| compound | space group | theory | isochoric heat capacity (50 K) [J/(mol K)] | isochoric heat capacity (100 K) [J/(mol K)] | isochoric heat capacity (200 K) [J/(mol K)] | isochoric heat capacity (298 K) [J/(mol K)] | isochoric heat capacity (600 K) [J/(mol K)] | isochoric heat capacity (1000 K) [J/(mol K)] | experimental value |
|---|---|---|---|---|---|---|---|---|---|
| TiSn9O20 | #12 | r2SCAN | 63 | 207 | 426 | 552 | 687 | 726 | - |
| AgCuHgSiSe4 | #82 | r2SCAN | 84.0 | 138.4 | 176.0 | 188.0 | 196.8 | 198.4 | - |
| iron monosilicide (FeSi) | #221 | r2SCAN | 2.0 | 13.4 | 33.2 | 41.0 | 47.4 | 49.0 | FeSi (P213): heat capacity 11.4 cal/(mol K) (298 K) |
| Mg30MnFeO32 | #47 | r2SCAN+U | 32 | 275 | 870 | 1184 | 1478 | 1549 | - |
| Sr2LaSbO6 | #148 | r2SCAN | 49 | 107 | 173 | 205 | 236 | 244 | - |
| Sr2Fe3O3S2 | Pbam | r2SCAN | 52 | 126 | 195 | 221 | 241 | 246 | - |
| Gd2MgIrO6 | #14 | r2SCAN | 34 | 83 | 158 | 197 | 234 | 244 | - |
| yttrium borate (YBO3) | #63 | r2SCAN | 7.0 | 26.5 | 57.5 | 78.0 | 107.0 | 117.5 | - |
| MgAlF5·2H2O | #74 | r2SCAN | 25 | 78 | 164 | 209 | 260 | 282 | - |
| Y2TeO6 | #14 | r2SCAN | 25.2 | 68.4 | 133.2 | 169.2 | 207.0 | 217.8 | - |
| barium metatantalate (BaTa2O6) | #55 | r2SCAN | 36.9 | 81.9 | 142.2 | 173.7 | 207.9 | 217.8 | - |
| Sr6CdSn(BO3)6 | R-3 | r2SCAN | 106 | 266 | 445 | 544 | 691 | 752 | - |
| Ag2Cr2TiS6 | #162 | r2SCAN | 72 | 146 | 224 | 250 | 267 | 272 | - |
| K2PdC2 | #164 | r2SCAN | 40.5 | 69.5 | 94.5 | 104.5 | 115.0 | 120.0 | - |
| RbLa2NbO6 | #12 | r2SCAN | 45 | 103 | 172 | 204 | 236 | 244 | - |
| cadmium pyrovanadate (Cd2V2O7) | #12 | r2SCAN | 50 | 107 | 174 | 208 | 251 | 265 | heat capacity 223 J/(mol K) (320 K, differential scanning calorimetry) |